{"compound": "wurtzite ZnS", "space_group": "P63mc", "method": "HSE06 hybrid DFT", "calculated band gap [eV]": 3.5, "measured": "band gap = 3.91 eV (2H, 2 K, gap at Gamma)"}
{"compound": "hexagonal NiMnGe", "space_group": "P63/mmc", "method": "r²SCAN+rVV10", "largest atomic moment [μB]": 3.69, "magnetisation [T]": 0.00, "size of the spin polarisation at Fermi level [%]": 0.0, "lead of parallel spins over the best other order [meV per magnetic atom]": -19}
{"compound": "MoWC", "space_group": "P3m1", "method": "PET-OMat-S (machine-learned potential)", "energy of formation [eV/atom]": -0.1}
{"compound": "NbTiN2", "space_group": "P-6m2", "method": "r2SCAN meta-GGA", "volume [Å³/atom]": 10}
{"compound": "rhombohedral NdOF", "space_group": "R-3m", "method": "DFT (PBE)", "volume [Å³/atom]": 15, "measured": "volume = 14.74 Å³/atom (diffraction)"}
{"compound": "CoCa4O5", "space_group": "R-3m", "method": "r²SCAN+U+rVV10", "remark": "the magnetic order is undecided", "largest atomic moment [μB]": 2.65, "lead of parallel spins over the best other order [meV per magnetic atom]": 0.0}
{"compound": "CrNiO4", "space_group": "Cmcm", "method": "r²SCAN+rVV10", "density [g/cm³]": 4.35, "energy above competing phases [meV/atom]": -90, "cohesive energy [eV/atom]": 5.03}
{"compound": "PbTiBa2O6", "space_group": "P4/mmm", "method": "MACE-MPA-0 (machine-learned potential)", "lowest optical phonon at the zone centre (negative if imaginary) [cm⁻¹]": -330.9}
{"compound": "InNaS2", "space_group": "P2/m", "method": "HSE06 hybrid DFT", "calculated band gap [eV]": 0.7, "measured": "InNaS2 (R-3m): band gap = 2.3 eV"}
{"compound": "AuCu2In", "space_group": "P3m1", "method": "DFT (PBEsol)", "energy of formation [eV/atom]": 0.1}
{"compound": "La2Pd2AsP", "space_group": "P-6m2", "method": "r2SCAN meta-GGA", "volume [Å³/atom]": 22}
{"compound": "ZnMnSr2Sb2F2", "space_group": "P-4m2", "method": "r2SCAN meta-GGA", "holes' distance to the next band at their edge [eV]": 0.22, "electrons' least distance to the next band, among the states near their edge [eV]": 0.01, "holes' least distance to the next band, among the states near their edge [eV]": 0.13}